{"compound": "Sb2InSn", "space_group": "P4/mmm", "system": "-3% biaxial strain parallel to (001)", "method": "HSE06 hybrid DFT", "volume [Å³ per atom]": 26.8}
{"compound": "Hf2PtS5Se", "space_group": "P3m1", "method": "r2SCAN+D3(BJ)-ATM", "volume [Å³ per atom]": 21.8}
{"compound": "PbCdSe2", "space_group": "R-3m", "system": "+2% uniaxial strain parallel to [0001]", "method": "PET-MAD-S 1.6 (machine-learned potential)", "volume [Å³ per atom]": 26.2}
{"compound": "K5NaHg3PbSn2", "space_group": "Ama2", "method": "r2SCAN+rVV10", "volume [Å³ per atom]": 35.4}
{"compound": "BiMo2O7(O3)", "space_group": "P21/m", "method": "r2SCAN+rVV10", "volume [Å³ per atom]": 14.1, "measured": "volume 14.95 Å³/atom (diffraction)"}
{"compound": "Mg2CdO3", "space_group": "P-3m1", "method": "PET-OMAD-S (machine-learned potential)", "volume [Å³ per atom]": 10.6}
{"compound": "AgScI4", "space_group": "P2/m", "method": "r2SCAN+rVV10", "volume [Å³ per atom]": 34.9}
{"compound": "La2O2Se", "space_group": "P-3m1", "method": "r2SCAN meta-GGA", "volume [Å³ per atom]": 20.8, "measured": "volume 20.44 Å³/atom (diffraction)"}
{"compound": "alpha-BaZrP2O8", "space_group": "C2/m", "method": "r2SCAN+D3(BJ)", "volume [Å³ per atom]": 14.8}
{"compound": "FePdS2", "space_group": "P-6m2", "system": "-1% uniaxial strain along [0001]", "method": "DFT (PBEsol)", "volume [Å³ per atom]": 14.6}
{"compound": "Rb3K2I5", "space_group": "Immm", "method": "r2SCAN+D3(BJ)-ATM", "volume [Å³ per atom]": 45.4}
{"compound": "CdInPuCl6", "space_group": "P-31c", "method": "r2SCAN+U", "volume [Å³ per atom]": 32.2}
{"compound": "Mn4Nb2O9", "space_group": "P-3c1", "method": "HSE06+D3", "remark": "D3 may have made this false", "volume [Å³ per atom]": 11.4, "measured": "volume 11.77 Å³/atom (diffraction)"}
{"compound": "InGaO3", "space_group": "P61", "system": "-3% uniaxial strain parallel to [0001]", "method": "r2SCAN meta-GGA", "volume [Å³ per atom]": 15.8, "measured": "unstrained InGaO3 (P63/mmc): volume 11.42 Å³/atom (diffraction)"}
{"compound": "Na2MgZnSb2", "space_group": "P-4m2", "method": "DFT (PBEsol)", "volume [Å³ per atom]": 26.0}
{"compound": "CaSnO2S", "space_group": "P4mm", "method": "r2SCAN meta-GGA", "volume [Å³ per atom]": 17.2}
{"compound": "MgPt(BO3)2", "space_group": "R-3", "method": "r2SCAN meta-GGA", "volume [Å³ per atom]": 9.2}
{"compound": "Tl2AgHgCl6", "space_group": "C2/m", "method": "r2SCAN+rVV10", "volume [Å³ per atom]": 27.5}
{"compound": "RbCa4P2As", "space_group": "P4/mmm", "method": "DFT (PBEsol)", "volume [Å³ per atom]": 33.2}
{"compound": "VAu2Zn", "space_group": "P4/mmm", "method": "r2SCAN meta-GGA", "volume [Å³ per atom]": 15.9}
{"compound": "ZrPtGa5", "space_group": "P4/mmm", "method": "r2SCAN meta-GGA", "volume [Å³ per atom]": 17.3}
{"compound": "TlPuSn2I8", "space_group": "P2/m", "method": "r2SCAN+U", "volume [Å³ per atom]": 45.2}
{"compound": "Y3CBr5", "space_group": "P-1", "method": "r2SCAN+rVV10", "volume [Å³ per atom]": 27.5}
{"compound": "tricopper silicide", "space_group": "Pmm2", "method": "r2SCAN meta-GGA", "volume [Å³ per atom]": 11.7}